compound  symmetry  system  method  remark  result  experimental value
ErCd2Ga2  No. 139  -  PBEsol, Reuss's bound at 300 K  -  Reuss-averaged bulk modulus at 300 K (PBEsol) 72.6 GPa  -
Zn2SnGeO6  No. 146  -1% biaxial strain in the (0001) plane  DFT-PBE  -  out-of-plane strain ε⊥ for the (0001) orientation 0.766 %  -
h-BN  P63/mmc  -  vdW-DF-cx  -  mean atomic volume 8.8 A^3/atom  volume 9.04 Å³/atom (diffraction)
AgBiTe2  R-3m  -  DFT (LDA)  doubtful: it includes the strain energy of another functional's geometry  ΔHf -0.12 eV/atom  -
Hf2Ta3Pd  No. 123  -  DFT (r2SCAN)  -  mean atomic volume 18.6 A^3/atom  -
WMo2Se6  P3m1  -  r2SCAN+D4  -  electron density-of-states effective mass 2.96 m_0; minimum CB to CB+1 separation ΔE_min around the CBM 0.00 eV; minimum directional electron effective mass 0.68 m_0; electron effective mass in the heaviest direction 1.06 m_0; splitting between the lowest and next conduction bands at the conduction band minimum 0.44 eV; DOS effective mass md* for holes 0.99 m_0  -
Al3BN2P2  P-4m2  +0.8% uniaxial strain along [001]  DFT (r2SCAN)  -  a 3.311 Å; c-axis lattice parameter 9.399 Å; density 2.928 g/cm³; average nearest-neighbor distance 1.957 Å; shortest center-to-vertex distance in the N coordination polyhedron 1.932 Å; longest N bond length in the first coordination shell 1.947 Å  -
Li3BP2O8  No. 2  -  DFT (r2SCAN)  -  net spin moment 0.00 μB per atom  -
Zr2TaC2N  No. 164  -  DFT (r2SCAN)  -  ΔHf -1.31 eV/atom  -
GaBP2  No. 156  -  PET-OMat-S (machine-learned potential)  -  compression modulus 102 GPa  -
La4Rh3  No. 220  -  DFT-PBEsol  -  direction-averaged CLTE (PBEsol, full QHA, T = 300 K) 12.9 ppm/°C; degree of cancellation of the positive part of the thermal expansion by negative-γ phonon modes at 300 K with the PBEsol functional 0.0 %  -
Rb2AgBSe4  Cm  -  r2SCAN+rVV10  -  net spin moment 0.00 μB per atom  -